DFT results

According to DFT-LDA, NbMnIn [P6_3/mmc] has an incompressibility of 155 GPa.
At the r2SCAN meta-GGA level, Ti4CoGa3 [P4/mmm] shows an incompressibility of 130 GPa.
According to r2SCAN meta-GGA, HfMn6Ge6 [P6/mmm] has an incompressibility of 147 GPa.
According to vdW-DF3-opt2, B1 AgBr has an incompressibility of 48 GPa. As measured, it has a bulk modulus of 40.5 GPa (300 K).
According to DFT (PBEsol), VRu2 [Immm] has an incompressibility of 291 GPa.
According to MACE-MPA-0 (machine-learned potential), Pd6CoAl2 [Fmmm] (remark: not the ground state) has an incompressibility of 153 GPa.
According to r2SCAN meta-GGA, Ti2V2SiC3 [P6_3/mmc] has an incompressibility of 229 GPa.
At the AM05 level, CsLiSO4 [F-43m] shows an incompressibility of 37 GPa.
At the r2SCAN meta-GGA level, GdBi2O4I [P4/mmm] shows an incompressibility of 71 GPa.
At the r²SCAN+U level, BaCuV2O7 [Pnma] shows an incompressibility of 82 GPa.
At the r²SCAN+rVV10 level, Y3SbAs2 [P-3m1] shows an incompressibility of 77 GPa.
At the DFT (PBEsol) level, ZrTaGe2Si2 [C2/m] shows an incompressibility of 137 GPa.
According to r2SCAN meta-GGA, LaScNi4Ga2 [P-6m2] has an incompressibility of 103 GPa.
At the r2SCAN meta-GGA level, Ni2GaO4 [Fd-3m] shows an incompressibility of 215 GPa.
According to r²SCAN+U, K6Na2MnW6O24·12H2O [R-3m] has an incompressibility of 37 GPa.
According to r2SCAN meta-GGA, Ca5Al6O14 [Cmc2_1] has an incompressibility of 112 GPa.